1. 6H-SiC(0001̄) contacted by TaNi₂Ga: DFT (r2SCAN) interface energy 1.60 J/m²
2. triclinic La₂CrO₂Se₂ (P1̄): r2SCAN shifted to the HSE06 gap calculated optical absorption onset relative to E_g 0.12 eV, threshold energy for direct absorption of 10 per micrometer 2.59 eV, direct optical absorption coefficient α at λ = 589 nm 0.00 per μm, ideal solar cell efficiency η (thickness L = 0.5 μm, direct absorption) 17.5 %
3. orthorhombic La₄Rh₃Pt (Pmm2): DFT (r2SCAN) (remark: metallic, and in good metals electrons carry most of the heat) ratio of bulk modulus to shear modulus 4.06, compressional wave velocity 3.47 km s⁻¹, transverse sound velocity 1.50 km s⁻¹, mean acoustic wave velocity 1.69 km s⁻¹, T_Debye 174 K, minimal lattice thermal conductivity (k_min) 0.43 W/(m·K)
4. cubic PdGe₂ (Fm3̄m): DFT (r2SCAN) palladium 4d density of states at the Fermi energy per eV per palladium atom 0.22, germanium 4s density of states at the Fermi energy per eV per germanium atom 0.092, germanium 4p density of states at the Fermi energy per eV per germanium atom 0.29
5. monoclinic LiCr₂Re₂F₁₅ (C2/c): r2SCAN+U net magnetization 0.0 μB/atom
6. tetragonal CaY₂O₂ (I4/mmm): r2SCAN+rVV10 λ_dip (reflectance) 400 nm, dip reflectivity R_dip 4 %
7. tetragonal NbRu₂Cu (P4/mmm): DFT (r2SCAN) free-carrier plasma frequency 5.42 eV, v_F,rms 4.21 ×10⁵ m/s, ρ_0 × λ 8.38 ×10⁻¹⁶ Ω m², minimum unscreened plasma frequency 4.72 eV, maximum Drude plasma frequency 5.73 eV, resistivity scaling figure of merit ρλ for the best axis 7.29 ×10⁻¹⁶ Ω m²
8. tetragonal Co₂B (I4/mcm): r2SCAN+D4 spin magnetic moment of Co 1.42 μ_B [measured: ordered moment = 0.764 μB (for Co, saturation magnetization)]
9. trigonal Ca₂CoO₃ (P3̄m1): DFT (r2SCAN) (remark: doubtful: the run may have ended in a false, metastable or unconverged electronic or spin state) lowest zone-center optical phonon frequency (negative if imaginary) 138.1 cm⁻¹
10. InAlPAs (Pmm2), neutral As-on-In antisite (next to 2 As and 2 P), 32-atom cell: B1WC calculated largest gap near E_F 0.869 eV, calculated occupied-unoccupied gap 0.869 eV
11. Nb3Rh (Pm-3n): AM05 DOS within ~0.2 eV of E_F 0.781 states/eV per atom
12. monoclinic Cu₂HgGeTeSe₃ (Cm), T/K = 300: r2SCAN+rVV10 phonon frequency at 50% of cumulative κ_lat (grain size 100 nm) 43 cm⁻¹, phonon frequency at 90% of cumulative κ_lat (grain size 100 nm) 100 cm⁻¹
13. orthorhombic Ga₂Te₃ (Imm2): r2SCAN+SOC (remark: The undoped crystal's own electrons and holes change the coefficient by 10 μV/K or more up to 10¹⁸ per cm³ at 600 K and up to 10¹⁹ at 900 K, and the second set's often at heavier doping and lower temperature too. Those values, of which some even have their sign reversed, hang on the gap, and on giving electrons and holes the same relaxation time. r2SCAN usually makes a gap too narrow. HSE06 gives these bands a gap of 0.92 eV) ratio of c-axis electrical conductivity to relaxation time at 300 K without doping 0.00010 ×10¹⁸ per Ω m s, ratio of c-axis electrical conductivity to relaxation time at 600 K without doping 0.055 ×10¹⁸ per Ω m s, ratio of c-axis electrical conductivity to relaxation time at 900 K without doping 0.55 ×10¹⁸ per Ω m s
14. tetragonal PtCd (P4/mmm): DFT (r2SCAN) CIELAB lightness 80, CIELAB red-green coordinate a* 1, yellowness (b*) 6, metric chroma C*_ab 6
15. rhombohedral Sc₂Rh₄ZnSn (R3̄m): DFT (r2SCAN) formation energy per atom -0.9 eV/atom
16. tetragonal Sr₂Mn₃Sb₂O₂ (114) (I4/mmm), top layer half a layer of Mn, then SrSb: DFT (r2SCAN) surface energy 0.8 J/m²
17. rhombohedral Y₈ZnTe₄Se₃ (R3̄m): r2SCAN+rVV10 per-atom electron population of the occupied Y(4d) states 2.2, Y 4d-band center vs. E_F (occupied states) -2.97 eV, per-atom electron population of the occupied Zn(3d) states 9.9, Zn 3d-band center vs. E_F (occupied states) -7.11 eV, per-atom electron population of the occupied Te(5s) states 1.6, Te 5s-band center vs. E_F (occupied states) -12.55 eV
18. hexagonal PrAgPb (P6₃mc): DFT (r2SCAN) K_0 66 GPa
19. tetragonal Zr₃Cr₂C₂N₃ (I4mm): revTPSS DOS within ~0.2 eV of E_F 0.306 states/eV per atom, spin polarisation in the vicinity of the Fermi level 40.23 %, largest local spin magnetic moment μ_spin 2.867 μ_B
20. Al2S2Se (Cc), on the lattice of Ga2S2Se: DFT (PBEsol) (remark: without LO-TO splitting) highest Γ-point phonon frequency 494 cm⁻¹
21. tetragonal MoSn₂ (I4/mcm): WC (remark: doubtful: it includes the strain energy of another functional's geometry) formation energy per atom -0.1 eV/atom
22. trigonal Ru₂Rh (P3m1): MS-B86bl DOS within ~0.4 eV of E_F 0.927 states/eV per atom
23. InGa2N3 (P3m1), +2.4% biaxial strain in the (0001) plane, other dimensions held: DFT (r2SCAN) average nearest-neighbor distance ⟨d_NN⟩ 1.994 Å, shortest Ga–neighbor distance in the first coordination shell 1.938 Å, distance from gallium to the furthest atom in its first coordination sphere 2.044 Å
24. Eu2SiN2O2 (P-3m1), at 2 GPa: DFT (r2SCAN) largest local spin magnetic moment μ_spin 5.872 μ_B
25. Si₀.₆₂₅Ge₀.₃₇₅/Si₀.₀₆₂₅Ge₀.₉₃₇₅ heterojunction (substrate: Ge(001)): HSE06+SOC conduction band offset of Si₀.₀₆₂₅Ge₀.₉₃₇₅ with respect to Si₀.₆₂₅Ge₀.₃₇₅ 0.463 eV, valence band offset of Si₀.₆₂₅Ge₀.₃₇₅ with respect to Si₀.₀₆₂₅Ge₀.₉₃₇₅ -0.305 eV, calculated band gap of Si₀.₆₂₅Ge₀.₃₇₅ 0.602 eV, calculated band gap of Si₀.₀₆₂₅Ge₀.₉₃₇₅ 0.760 eV
26. 1T-ZrS₂: rev-vdW-DF2 K_0 37 GPa [measured: bulk modulus = 32.7 GPa (powder, synchrotron XRD without pressure medium)]
27. cubic Zn₆TiO₈ (Fm3̄m): DFT (PBEsol) lowest zone-center optical phonon frequency (negative if imaginary) 61.08 cm⁻¹, ⟨ε_∞⟩ 5.345, static refractive index n(0) averaged over directions 2.312, birefringence (n_e − n_o) 0.000
28. Ba2Ag2CuMgF14 (C2/c): DFT (r2SCAN) E above hull 68 meV/atom, E_coh per atom 3.97 eV/atom, ρ 5.18 g/cm^3
29. orthorhombic V₂Mn₃Ga (Cmmm): DFT (r2SCAN) ε_2^inter(3 eV) 20, ε_2^inter(5 eV) 9.9
30. TaPt2S4Te2 (C2/m), +4.5% biaxial strain in the (001) plane, other dimensions held: DFT (PBEsol) DOS within ~0.2 eV of E_F 0.542 states/eV per atom, ΔE vs. the undeformed cell 38.83 meV/atom, mean in-plane stress (negative in compression) 5.924 GPa
31. BiTeSe (C2/m): hybrid DFT (HSE06) calculated smallest direct gap 0.77 eV
32. tetragonal YFe₄Ge₂ (P4₂/mnm): DFT (r2SCAN) modulus of the germanium nuclear quadrupole coupling e²Qq/h 5.57 MHz, highest NQR transition frequency for Ge 0.915 MHz